DFT results

## trigonal K$_{2}$PdF$_{6}$ (space group No. 164), Ni on the Pd site, 1 in every 6 substituted
DFT (r2SCAN) results
a: 5.680 Å
c lattice constant: 4.620 Å
⟨d⟩ from the doped site to its 6 NNs: 1.782 Å
relative change in volume per atom: -0.907 %

## trigonal In$_{2}$Se (space group No. 164)
DFT (r2SCAN) results
remark: doubtful
a: 4.138 Å

## tetragonal Cu$_{6}$Fe$_{2}$SnS$_{8}$ (space group No. 115)
DFT (r2SCAN) results
remark: not the ground state
a: 7.592 Å
c lattice constant: 5.295 Å
density: 4.724 g/cm^3
avg. NN distance r$_{NN}$: 2.296 Å
shortest center-to-vertex distance in the Fe coordination polyhedron: 2.310 Å
distance from iron to the furthest atom in its first coordination sphere: 2.315 Å
experiment: a = 10.745 Å (mawsonite, tetragonal, larger tetragonal cell, c = 1071.1 pm), density = 4.65 g/cm³ (mawsonite, X-ray density, X-ray diffraction)

## tetragonal Sr$_{2}$CaGaN$_{3}$ (space group No. 123)
DFT (r2SCAN) results
a: 3.752 Å
c lattice constant: 9.154 Å
density: 4.214 g/cm^3
avg. NN distance r$_{NN}$: 2.161 Å
shortest center-to-vertex distance in the Sr coordination polyhedron: 2.395 Å
distance from strontium to the furthest atom in its first coordination sphere: 2.686 Å

## Cu3Au-type CrPt$_{3}$
optB88-vdW results
a: 3.919 Å
experiment: a = 3.874 Å (quoted Cr-Cr distance along the cube edge)

## monoclinic NiPSe$_{3}$ (space group No. 12), +2.4% equibiaxial strain in (001)
r2SCAN+rVV10 results
remark: not the ground state
a: 6.290 Å
lattice constant b: 10.89 Å
c lattice constant: 6.857 Å
density: 4.845 g/cm^3
avg. NN distance r$_{NN}$: 2.289 Å
shortest center-to-vertex distance in the Se coordination polyhedron: 2.225 Å
experiment: NiPSe3 (C2/m): a = 6.13, b = 10.617, c = 6.868 Å (295 K, powder X-ray diffraction, on the paper's own axes)

## monoclinic MgCd$_{2}$Zn$_{4}$O$_{7}$ (space group No. 8), +1% equibiaxial strain in (001)
hybrid DFT (HSE06) results
a: 10.43 Å
lattice constant b: 3.118 Å
c lattice constant: 9.323 Å
density: 6.853 g/cm^3
avg. NN distance r$_{NN}$: 2.125 Å
shortest center-to-vertex distance in the O coordination polyhedron: 2.083 Å

## monoclinic BaSiP$_{2}$O$_{8}$ (space group No. 12), Sn on the P site, 1 in every 8 substituted
hybrid DFT (HSE06) results
a: 7.964 Å
lattice constant b: 5.025 Å
c lattice constant: 7.726 Å
⟨d⟩ from the doped site to its 4 NNs: 1.917 Å
relative change in volume per atom: 1.932 %